{"compound": "CaGeSi", "space_group": "R-3m, rhombohedral", "method": "DFT-r2SCAN", "colour CIELAB (L*)": 73, "colour CIELAB (a*)": -1, "colour CIELAB (b*)": -5, "colour CIELAB (C*)": 6}
{"compound": "Bi2EuS4", "space_group": "Pnma, orthorhombic", "method": "DFT-r2SCAN", "electrons per atom (filled shells, S 3p)": 4.7, "band centre from the valence band top (filled shells, S 3p) [eV]": -3.74}
{"compound": "Au2Bi3Ca3", "space_group": "Cmcm, orthorhombic", "method": "r2SCAN+rVV10", "colour CIELAB (L*)": 77, "colour CIELAB (a*)": -2, "colour CIELAB (b*)": 1, "colour CIELAB (C*)": 2}
{"compound": "CsKS", "space_group": "F-43m, cubic", "method": "DFT-PBEsol", "shear modulus (Hill average) [GPa]": 5.59, "Young's modulus (Hill average) [GPa]": 15.16, "elastic constant C11 [GPa]": 30.39, "elastic constant C12 [GPa]": 11.06, "elastic constant C44 [GPa]": 3.81}
{"compound": "AgAl2C2Cl8CuO2", "space_group": "P1, triclinic", "system": "-1.5% uniaxial strain along [010]", "method": "HSE06+BSE", "binding energy of the lowest direct exciton [eV]": 3.070, "energy of the lowest bright exciton [eV]": 3.637}
{"compound": "nickelbischofite (NiCl2·6H2O)", "method": "r2SCAN+U+rVV10", "largest spin moment within a sphere [μB]": 1.71}
{"compound": "CuNiRhSr", "space_group": "R3m, rhombohedral", "method": "DFT-r2SCAN", "width of hyperbolic range [eV]": 0.00, "mean interband ε2 from 800 to 2500 nm": 32}
{"compound": "Br6EuU", "space_group": "C2/c, monoclinic", "method": "r2SCAN+rVV10", "mean Bader basin volume (Eu) [Å³]": 20.0, "mean Bader basin volume (U) [Å³]": 20.5, "mean Bader basin volume (Br) [Å³]": 41.3}
{"compound": "Y4GeSe3", "space_group": "I4/mmm", "method": "DFT-r2SCAN", "energy of formation [eV per atom]": -1.88}
{"compound": "La2Pt4SnSi3", "space_group": "P-4m2", "method": "DFT-r2SCAN", "permittivity at 633 nm (ε1)": -1.2, "permittivity at 633 nm (ε2)": 13}
{"compound": "Sr2Rh4NiSn3", "space_group": "P-4m2", "method": "DFT-r2SCAN", "density of states within about 0.2 eV of the Fermi level [states/eV per atom]": 0.577}
{"compound": "Cu3Ni4ZrO12", "space_group": "Im-3", "method": "r2SCAN+U", "elastic constant (C11) [GPa]": 340, "elastic constant (C12) [GPa]": 164, "elastic constant (C44) [GPa]": 84.8}
{"compound": "ordered Ga0.6In0.4Bi", "space_group": "I-4m2, tetragonal", "system": "+2.4% biaxial strain in the (100) plane", "method": "PET-OMat-S (machine-learned potential)", "lowest optical phonon at the zone centre (negative if imaginary) [cm⁻¹]": 24.12}
{"compound": "NiRuY2Zn", "space_group": "Imm2, orthorhombic", "method": "DFT-HSE06", "lowest optical phonon at the zone centre (negative if imaginary) [cm⁻¹]": 88.11}
{"compound": "CoIn3Tm8", "space_group": "P63mc, hexagonal", "method": "DFT-r2SCAN", "shear modulus [GPa]": 36.8, "Young's modulus [GPa]": 91.5, "Poisson ratio": 0.25, "density [g/cm³]": 9.47, "hydrostatic bulk modulus [GPa]": 59.1, "universal anisotropy index": 0.24}
{"compound": "low-temperature Ag7PS6 argyrodite(110) slab", "system": "AgS2-terminated, with 2 Ag beneath", "method": "DFT-r2SCAN", "outer atoms move out from slab middle (Ag) [Å]": -0.69}
{"compound": "NbIrPb", "space_group": "F-43m", "method": "DFT (LDA)", "remark": "doubtful", "hole mass (harmonic mean over directions) [m_e]": 0.690}
{"compound": "B6BrCs3H12S4", "space_group": "P63mc, hexagonal", "method": "DFT-r2SCAN", "remark": "without LO-TO splitting", "top optical phonon [cm⁻¹]": 2529}
{"compound": "PtAuZn4", "space_group": "C2/m", "method": "DFT-r2SCAN", "volume [Å³ per atom]": 17.4}
{"compound": "C2H16N4O18P2U2", "space_group": "P-1", "method": "r2SCAN+rVV10", "elastic constant (C24) [GPa]": 4.7, "elastic constant (C25) [GPa]": 2.3, "elastic constant (C26) [GPa]": 2.7, "elastic constant (C34) [GPa]": 1.7, "elastic constant (C35) [GPa]": -0.5, "elastic constant (C36) [GPa]": -0.2}
{"compound": "RuGa3", "space_group": "P42/mnm", "method": "r2SCANh", "calculated least direct gap [eV]": 1.34, "calculated band gap with spin-orbit coupling [eV]": 0.97, "density [g/cm³]": 7.40, "energy above competing phases [meV/atom]": -83}
{"compound": "HInO2", "space_group": "Pmn21, orthorhombic", "method": "DFT-r2SCAN", "volume [Å³ per atom]": 10.0, "expt.": "volume 9.80 Å³/atom (diffraction)"}
{"compound": "Cr3Te4", "space_group": "R-3, rhombohedral", "system": "on the lattice of Cr3Se4", "method": "PBEsol+DMFT", "largest lasting moment of a d shell in the paramagnet [μB]": 0.181, "largest instantaneous moment of a d shell [μB]": 1.919, "mass enhancement of the quasiparticles": 1.202}
{"compound": "Cl6FK3Mg2", "space_group": "I4/mmm, tetragonal", "method": "DFT-HSE06", "calculated band gap [eV]": 6.53}
{"compound": "CsAsP2O8", "space_group": "R-3", "method": "DFT-HSE06", "calculated band gap [eV]": 5.49}
{"compound": "TiNbVW", "space_group": "F-43m", "method": "MACE-MPA-0 (machine-learned potential)", "longitudinal speed of sound in a polycrystal [km/s]": 4.702, "transverse speed of sound in a polycrystal [km/s]": 1.753, "elastic Debye temperature [K]": 235.1}
{"compound": "cotunnite (PbCl2)", "space_group": "Pnma", "system": "+2.25% shear strain between [010] and [100]", "method": "PET-OMAD-S (machine-learned potential)", "energy relative to the unstrained cell [meV/atom]": 0.837, "shear stress [GPa]": 0.465}
{"compound": "Fe4Rh2Ir3", "space_group": "C2/m", "method": "DFT-r2SCAN", "mean Bader basin volume (Fe) [Å³]": 9.8, "mean Bader basin volume (Rh) [Å³]": 14.8, "mean Bader basin volume (Ir) [Å³]": 16.9}
{"compound": "TmAgSe2", "space_group": "P-421m", "method": "DFT-r2SCAN", "bulk modulus [GPa]": 62}
{"compound": "a-(ZrO2)0.773(Ta2O5)0.123(La2O3)0.104", "method": "r2SCAN+rVV10", "remark": "a learned potential made the glass", "electronic dielectric constant": 4.48, "static dielectric constant": 21.3}
{"compound": "La3Pt2Sn3", "space_group": "Cmcm, orthorhombic", "method": "DFT-r2SCAN", "unscreened plasma energy of free electrons [eV]": 2.44, "least unscreened plasma energy over polarisations [eV]": 1.78, "lowest plasmon [eV]": 12.65, "sunlight absorbed by an opaque piece [%]": 50, "daylight through a 10 nm film [%]": 27, "width of hyperbolic range [eV]": 0.00}
{"compound": "CuPt-ordered InAs0.5P0.5", "system": "oxygen on the phosphorus site", "method": "r2SCAN+rVV10 with HSE06 band edges", "transition level above valence band (+1/0) [eV]": 0.79, "transition level below conduction band (+1/0) [eV]": 0.04}